Simulation summary

r2SCAN meta-GGA predicts that IrOsO$_4$ (iridium osmium oxide) (#109) has a V/N of 10.6 Å³ per atom. r2SCAN meta-GGA gives Ti$_4$Mo$_2$HgSb (titanium molybdenum mercury antimonide) (#47) a V/N of 17.0 Å³ per atom. DFT (PBEsol) gives Ba1 O6 Sr1 Te2 (#6) a V/N of 17.1 Å³ per atom. HSE06 hybrid DFT predicts that MgCN2 (R-3m) has a V/N of 10.9 Å³ per atom. GFN1-xTB (tight binding) gives N8 Si5 Ti1 (#166) a V/N of 8.9 Å³ per atom. r2SCAN meta-GGA predicts that TlF (thallium fluoride) (#221) has a V/N of 18.9 Å³ per atom. Measurements on TlF (Pma2) find a volume of 20.52 Å³/atom (diffraction). r²SCAN+rVV10 gives Ag2PbO2 (C2/c) a V/N of 17.1 Å³ per atom. When Ag2PbO2 (C2/c) is measured, the volume is 17.34 Å³/atom (diffraction). r2SCAN meta-GGA predicts that SrCaAu2P2 (P63/mmc) has a V/N of 21.9 Å³ per atom. DFT (PBEsol) gives As1 Se1 Sn2 (#166) a V/N of 24.6 Å³ per atom. PET-OMAD-S+D3(BJ) (machine-learned potential) predicts that Al2 B2 Ga1 N6 Sc1 (#8) has a V/N of 9.3 Å³ per atom. r2SCAN meta-GGA predicts that LiSmO$_2$ (lithium samarium oxide) (#62) has a V/N of 13.4 Å³ per atom. DFT (PBE) predicts that MoMn$_2$B$_4$ (molybdenum manganese boride) (#71) has a V/N of 8.5 Å³ per atom. PET-MAD-S 1.6 (machine-learned potential) gives the Pt-Ga compound Pt$_2$Ga$_3$ (#164) (+1.5% biaxial strain in the (0001) plane) a V/N of 16.6 Å³ per atom. Experimentally, unstrained Pt2Ga3 (P-3m1) has a volume of 15.95 Å³/atom (diffraction). rev-vdW-DF2 predicts that HgPSe2S (P-1) has a V/N of 24.7 Å³ per atom. DFT (PBEsol) gives Ca3Tl2Cd (P-3m1) a V/N of 27.4 Å³ per atom. DFT (PBEsol) predicts that PdS (palladium sulfide) (#131) has a V/N of 18.5 Å³ per atom. In experiments on PdS (P42/m), the volume is 17.08 Å³/atom (diffraction). r2SCAN meta-GGA gives KLi2As (Pmmn) a V/N of 23.2 Å³ per atom. DFT (PBE) gives hexagonal NiSe (P63/mmc) a V/N of 15.5 Å³ per atom. Experiment gives it a volume of 15.51 Å³/atom (diffraction). r2SCAN meta-GGA gives LiMnSnS$_4$ (lithium manganese tin sulfide) (#91) a V/N of 20.3 Å³ per atom. r2SCAN meta-GGA gives KCo$_4$O$_8$ (potassium cobalt oxide) (#14) a V/N of 9.8 Å³ per atom. DFT (PBE) gives RbVCl$_3$ (rubidium vanadium chloride) (#194) a V/N of 26.7 Å³ per atom. In the lab, it shows a volume of 25.77 Å³/atom (diffraction). DFT (PBEsol) gives Ti$_8$N$_5$ (titanium nitride) (#115) (-1.5% biaxial strain in the (100) plane) a V/N of 11.1 Å³ per atom. r²SCAN+rVV10 predicts that As1 Li2 Sb1 Te4 (#166) has a V/N of 26.6 Å³ per atom. DFT (PBEsol) predicts that CaPdAlSi (calcium palladium aluminum silicide) (#63) has a V/N of 19.0 Å³ per atom.